Simulation summary

SrLaMnTaO6 (Pc) / r2SCAN+U / constant-volume heat capacity (Cv, 50 K) 41 J/(mol K) / constant-volume heat capacity (Cv, 100 K) 99 J/(mol K) / constant-volume heat capacity (Cv, 200 K) 170 J/(mol K) / constant-volume heat capacity (Cv, 298 K) 204 J/(mol K) / constant-volume heat capacity (Cv, 600 K) 236 J/(mol K) / constant-volume heat capacity (Cv, 1000 K) 244 J/(mol K)
CeMg2Si2-type BaPd2As2 / r2SCAN / constant-volume heat capacity (Cv, 50 K) 60.5 J/(mol K) / constant-volume heat capacity (Cv, 100 K) 97.5 J/(mol K) / constant-volume heat capacity (Cv, 200 K) 116.5 J/(mol K) / constant-volume heat capacity (Cv, 298 K) 121.0 J/(mol K) / constant-volume heat capacity (Cv, 600 K) 123.5 J/(mol K) / constant-volume heat capacity (Cv, 1000 K) 124.5 J/(mol K) [measured: heat capacity = 124 J/(mol K) (300 K, relaxation calorimetry)]
Ba4Mn3O7(BO3) (Amm2) / r2SCAN+U / constant-volume heat capacity (Cv, 50 K) 72 J/(mol K) / constant-volume heat capacity (Cv, 100 K) 176 J/(mol K) / constant-volume heat capacity (Cv, 200 K) 299 J/(mol K) / constant-volume heat capacity (Cv, 298 K) 356 J/(mol K) / constant-volume heat capacity (Cv, 600 K) 418 J/(mol K) / constant-volume heat capacity (Cv, 1000 K) 436 J/(mol K)
V4Fe2Si5 (Ibam) / r2SCAN / constant-volume heat capacity (Cv, 50 K) 22 J/(mol K) / constant-volume heat capacity (Cv, 100 K) 98 J/(mol K) / constant-volume heat capacity (Cv, 200 K) 195 J/(mol K) / constant-volume heat capacity (Cv, 298 K) 232 J/(mol K) / constant-volume heat capacity (Cv, 600 K) 263 J/(mol K) / constant-volume heat capacity (Cv, 1000 K) 271 J/(mol K)
MnH2P2O7 (C2/c) / r2SCAN+U / constant-volume heat capacity (Cv, 50 K) 29 J/(mol K) / constant-volume heat capacity (Cv, 100 K) 73 J/(mol K) / constant-volume heat capacity (Cv, 200 K) 131 J/(mol K) / constant-volume heat capacity (Cv, 298 K) 169 J/(mol K) / constant-volume heat capacity (Cv, 600 K) 235 J/(mol K) / constant-volume heat capacity (Cv, 1000 K) 266 J/(mol K)
MoB (I4_1/amd) / r2SCAN / constant-volume heat capacity (Cv, 50 K) 2.8 J/(mol K) / constant-volume heat capacity (Cv, 100 K) 12.8 J/(mol K) / constant-volume heat capacity (Cv, 200 K) 27.8 J/(mol K) / constant-volume heat capacity (Cv, 298 K) 36.4 J/(mol K) / constant-volume heat capacity (Cv, 600 K) 45.8 J/(mol K) / constant-volume heat capacity (Cv, 1000 K) 48.2 J/(mol K) [measured: heat capacity = 39.4 J/(mol K) (polycrystal, 298.16 K, drop calorimetry)]
ZnGa2SiAs4 (I-42m) / r2SCAN / constant-volume heat capacity (Cv, 50 K) 50.4 J/(mol K) / constant-volume heat capacity (Cv, 100 K) 110.4 J/(mol K) / constant-volume heat capacity (Cv, 200 K) 164.8 J/(mol K) / constant-volume heat capacity (Cv, 298 K) 182.4 J/(mol K) / constant-volume heat capacity (Cv, 600 K) 195.2 J/(mol K) / constant-volume heat capacity (Cv, 1000 K) 197.6 J/(mol K)
C4H5LiO6 (P2_1) / r2SCAN+rVV10 / constant-volume heat capacity (Cv, 50 K) 34 J/(mol K) / constant-volume heat capacity (Cv, 100 K) 72 J/(mol K) / constant-volume heat capacity (Cv, 200 K) 126 J/(mol K) / constant-volume heat capacity (Cv, 298 K) 173 J/(mol K) / constant-volume heat capacity (Cv, 600 K) 267 J/(mol K) / constant-volume heat capacity (Cv, 1000 K) 325 J/(mol K)